Computed values

Within DFT-LDA, Co7Ag in Fm-3m is found to have a formation energy of 0.24 eV/atom.
Within HSE06+SOC, p-type carriers in Ag2 Hg1 Se1 Si1 Te3 in Cm is found to have a highest power factor over relaxation time (with a coefficient of at least 100 microvolt per K, 300 K) of 3.2 ×10¹⁰ W/(m K² s) and a highest power factor over relaxation time (with a coefficient of at least 100 microvolt per K, 600 K) of 20 ×10¹⁰ W/(m K² s).
Within r2SCAN meta-GGA, Mn9 Sc1 W2 in C2 is found to have an electrons per atom (filled shells, Sc 3d) of 2.0, a band centre from the Fermi level (filled shells, Sc 3d) of -1.96 eV, an electrons per atom (filled shells, W 5d) of 5.2, a band centre from the Fermi level (filled shells, W 5d) of -2.15 eV, an electrons per atom (filled shells, Mn 3d) of 5.7 and a band centre from the Fermi level (filled shells, Mn 3d) of -3.02 eV.
Ca1 O7 Ti2 Zr1 in C2/c was studied in r2SCAN meta-GGA, where its mean electron effective mass equals 5.60 m_e.
Within r2SCAN meta-GGA, MgZnO2 in P3m1 is found to have an electron density of states mass of 0.29 m_e, an effective density of conduction states at 300 K of 3.8e+18 per cm³, a hole mass of 3.5 m_e, a hole density of states mass of 5.6 m_e, an effective density of valence states at 300 K of 3.4e+20 per cm³ and a distance to the next valence band of 0.00 eV.
Within r2SCAN+SOC, RbFe2Se3 in Cmcm is found to have a magnetic anisotropy constant of 0.15 MJ/m³ and a magnetic anisotropy energy of 0.072 meV per magnetic atom.
Ba1 In9 Ir2 in P6/mmm was studied in r2SCAN meta-GGA, where its plasma energy (a) equals 2.5 eV and its plasma energy (c) equals 3.3 eV.
Experimentally, Ga2 Ge1 N4 Zn1 (alloy, P63mc) has a band gap of 3.02 eV. Ga2 Ge1 N4 Zn1 in I4̄2m was studied in M11, where its calculated smallest direct gap equals 8.458 eV.